r²SCAN+SOC predicts that La₂PdAs₂ (space group P6₃/mmc, #194) (pressure: 1.5 GPa) has a volume of 25 Å³ per atom.
As measured, NH5VSe2O7 (P21/m) has a volume of 10.30 Å³/atom (diffraction). r²SCAN+U gives NH₅VSe₂O₇ (space group P2₁/m, #11) a volume of 10 Å³ per atom.
DFT-HSE06 predicts that hexagonal strontium nickelate (space group P6₃/mmc, #194) ([11̄00] axis strained uniaxially by +3%) has a volume of 12 Å³ per atom.
As measured, LiGaO2 (Pna21) has a volume of 10.75 Å³/atom (diffraction). DFT-r2SCAN gives lithium gallium oxide (LiGaO₂) (space group I4̄2d, #122) a volume of 11 Å³ per atom.
DFT (LDA) gives In₂SeBr₄ (space group I4/mmm, #139) a volume of 31 Å³ per atom.
r²SCAN+D3(BJ) predicts that NSe₂O (space group P1̄, #2) has a volume of 19 Å³ per atom.
In the lab, NaYbP2O7 (P21/c) shows a volume of 13.67 Å³/atom (293 K, diffraction). DFT-r2SCAN predicts that NaYbP₂O₇ (space group P2₁/c, #14) has a volume of 14 Å³ per atom.
DFT-PBEsol gives Mo₂Co (space group I4/mcm, #140) a volume of 14 Å³ per atom.
Experiment gives BaSi2 (Pnma) a volume of 29.03 Å³/atom (diffraction). DFT-r2SCAN gives orthorhombic BaSi2 (space group Pnma) a volume of 29 Å³ per atom.
DFT-r2SCAN gives ordered SrRh₂Sb₀.₅As₁.₅ (space group P4̄m2, #115) a volume of 20 Å³ per atom.
DFT-PBEsol predicts that Ir₂Rh₄Al₃Cd₃ (space group Pmmm, #47) has a volume of 15 Å³ per atom.
DFT-r2SCAN gives Rb₆Co₂O₇ (space group P2₁/c, #14) a volume of 20 Å³ per atom.
DFT-r2SCAN gives ilmenite-type calcium metaplumbate a volume of 14 Å³ per atom.
Measurements on RbK2TbV2O8 (P-3m1) find a volume of 17.04 Å³/atom (diffraction). DFT-r2SCAN predicts that RbK₂TbV₂O₈ (space group P3̄m1, #164) has a volume of 17 Å³ per atom.
DFT-r2SCAN gives Ti₆OF (space group P3̄1c, #163) a volume of 14 Å³ per atom.
DFT (LDA) predicts that ZrIn₃ (space group I4/mmm, #139) (+2.4% (001) biaxial strain) has a volume of 22 Å³ per atom.
r²SCAN+rVV10 gives Rb4H2ClF (space group P2/m) a volume of 27 Å³ per atom.
DFT-r2SCAN gives ScGaS₂ (space group R3̄m, #166) a volume of 21 Å³ per atom.
DFT-r2SCAN gives Zr₃SiN (space group Cmcm, #63) a volume of 17 Å³ per atom.
DFT-r2SCAN gives Rh₅Cu₂ (space group Immm, #71) ([001] axis strained uniaxially by -2.4%) a volume of 13 Å³ per atom.
DFT-r2SCAN predicts that Hf₅Ir₂Cu₃AlSn₄ (space group C2, #5) has a volume of 20 Å³ per atom.
DFT-HSE06 predicts that A15 triniobium aluminide ([001] axis strained uniaxially by -1.5%) has a volume of 17 Å³ per atom.
DFT-HSE06 predicts that MgBe₄SSe₄ (space group I4̄m2, #119) has a volume of 18 Å³ per atom.
DFT-PBEsol gives Fe₄Ir (space group I4/m, #87) ([110] axis strained uniaxially by +1%) a volume of 12 Å³ per atom.
DFT-r2SCAN predicts that CsTlSbF₅ (space group Cmcm, #63) has a volume of 20 Å³ per atom.
Experimentally, LaCuO3 (R-3c) has a volume of 11.54 Å³/atom (diffraction). BEEF-vdW predicts that LaCuO3 (space group R-3c) has a volume of 12 Å³ per atom.
PET-OMat-S (machine-learned potential) gives Lu₆TeS₁₂ (space group R3̄, #148) a volume of 23 Å³ per atom.
PET-MAD-S 1.6 (machine-learned potential) gives Pt₃PdSi₂ (space group C222, #21) (remark: doubtful) a volume of 15 Å³ per atom.
MACE-MPA-0 (machine-learned potential) predicts that Hf₂NbNi₄Ge₄ (space group Immm, #71) has a volume of 15 Å³ per atom.
As measured, SrAu2Si2 (I4/mmm) has a volume of 19.36 Å³/atom (diffraction). r²SCAN+SOC predicts that SrAu2Si2 (space group I4/mmm) has a volume of 20 Å³ per atom.
As measured, CsPbBr3 (Pnma) has a volume of 39.83 Å³/atom (diffraction). DFT-r2SCAN gives orthorhombic cesium lead tribromide a volume of 38 Å³ per atom.
GFN1-xTB (tight binding) gives Be₄Se₃O (space group P4̄3m, #215) a volume of 15 Å³ per atom.